| Crystal | Space group | System | Functional | Remark | Result | observed |
|---|---|---|---|---|---|---|
| Ba2ZnSb2 | Ibam | - | r2SCAN + spin-orbit coupling | The undoped crystal's own electrons and holes change the coefficient by 10 μV/K or more up to 10¹⁹ per cm³ at 600 K and up to 10¹⁹ at 900 K, and the second set's often at heavier doping and lower temperature too. Those values hang on the gap, and on giving electrons and holes the same relaxation time. r2SCAN usually makes a gap too narrow. HSE06 gives these bands a gap of 0.58 eV | undoped conductivity over relaxation time (a, 300 K) 0.00067 ×10¹⁸ per Ω m s; undoped conductivity over relaxation time (a, 600 K) 0.11 ×10¹⁸ per Ω m s; undoped conductivity over relaxation time (a, 900 K) 0.73 ×10¹⁸ per Ω m s; undoped conductivity over relaxation time (b, 300 K) 0.0012 ×10¹⁸ per Ω m s; undoped conductivity over relaxation time (b, 600 K) 0.15 ×10¹⁸ per Ω m s; undoped conductivity over relaxation time (b, 900 K) 0.90 ×10¹⁸ per Ω m s | - |
| cubic ScN | - | under biaxial strain of +1.5% in the (110) plane | DFT (PBEsol) | - | volume 11.4 Å³/atom | unstrained ScN (Fm-3m): volume = 11.39 Å³/atom (diffraction) |
| alpha-Mg3As2 | - | - | r2SCAN+rVV10 | - | bulk modulus 56 GPa | - |
| tetragonal Ti5S4 | I4/m | - | DFT (r2SCAN) | - | bulk modulus 102 GPa | - |
| NdAuSb | P63/mmc | (0001) surface, ending in Au over Sb | DFT (r2SCAN) | - | work function 5.47 eV | - |
| H3PO3 | Pna21 | - | r2SCAN+rVV10 | - | nearest neighbours (H–O) 1.01 Å; nearest neighbours (H–P) 1.39 Å; nearest neighbours (P–O) 1.50 Å | - |
| Bi3AsS6 | P21/m | electrons | HSE06 + spin-orbit coupling | - | Seebeck coefficient at 300 K (doping 1e+18 per cm³) -438 μV/K; Seebeck coefficient at 300 K (doping 1e+19 per cm³) -245 μV/K; Seebeck coefficient at 300 K (doping 1e+20 per cm³) -89 μV/K | - |
| (N2H6)2(N2H5)2(P6O18) | P-1 | - | r2SCAN+rVV10 shifted to the HSE06 gap | - | refractive index at long wavelengths 1.54; electronic permittivity 2.38; refractive index at 589 nm 1.55; birefringence at long wavelengths 0.012; birefringence at 589 nm 0.012; Abbe number 83 | - |
| Cd2P6O17 | P21/c | interstitial Cd | r2SCAN with HSE06 band edges | further charges may be stable; By its imaginary polar vibration the perfect crystal would distort at 0 K, and these numbers are for the undistorted form | zero phonon line (hole capture at charge 0) 4.04 eV; relaxation energy (hole capture at charge 0) 1.25 eV; mean phonon energy (hole capture at charge 0) 57 meV; classical barrier to nonradiative capture (hole capture at charge 0) 1.56 eV; emission peak if radiative (hole capture at charge 0) 2.79 eV; emission width at 300 K (hole capture at charge 0) 0.70 eV | - |
| triclinic InGa3O6 | P-1 | Mg_{In} center | r2SCAN with HSE06 band edges | further charges may be stable | emission width at 300 K (electron capture at charge 0) 0.64 eV | - |
| triclinic LiCu2PdCl6 | P1 | - | DFT (r2SCAN) | - | effective density of valence states at 300 K 5.4e+20 per cm³; distance to the next valence band of its spin 0.10 eV; distance to the valence top of the other spin 0.30 eV | - |
| ZnO | - | B migration by the interstitial mechanism, wurtzite, charge +3 | RPA+ on HSE06's orbitals | this method missed its lab check | migration barrier (within the (0 0 1) plane) 1.22 eV | - |
| tetragonal Mg2RhAu (110) | P4/mmm | 11.4-Å-thick slab | r2SCAN+D3(BJ)-ATM | - | surface energy 1.48 J/m2 | - |
| Cu4ZrTe4 | I-42m | - | DFT (r2SCAN) | - | calculated smallest direct gap 1.630 eV | - |
| YSn3/Ge (110) metal-semiconductor junction | - | - | DFT (r2SCAN) | - | interface energy 0.14 J/m² | - |
| trigonal Zr2CoCuSn2 | P3m1 | 119Sn Mössbauer resonance | DFT (r2SCAN) | - | mean isomer shift against CaSnO3 or SnO2 1.52 mm/s | - |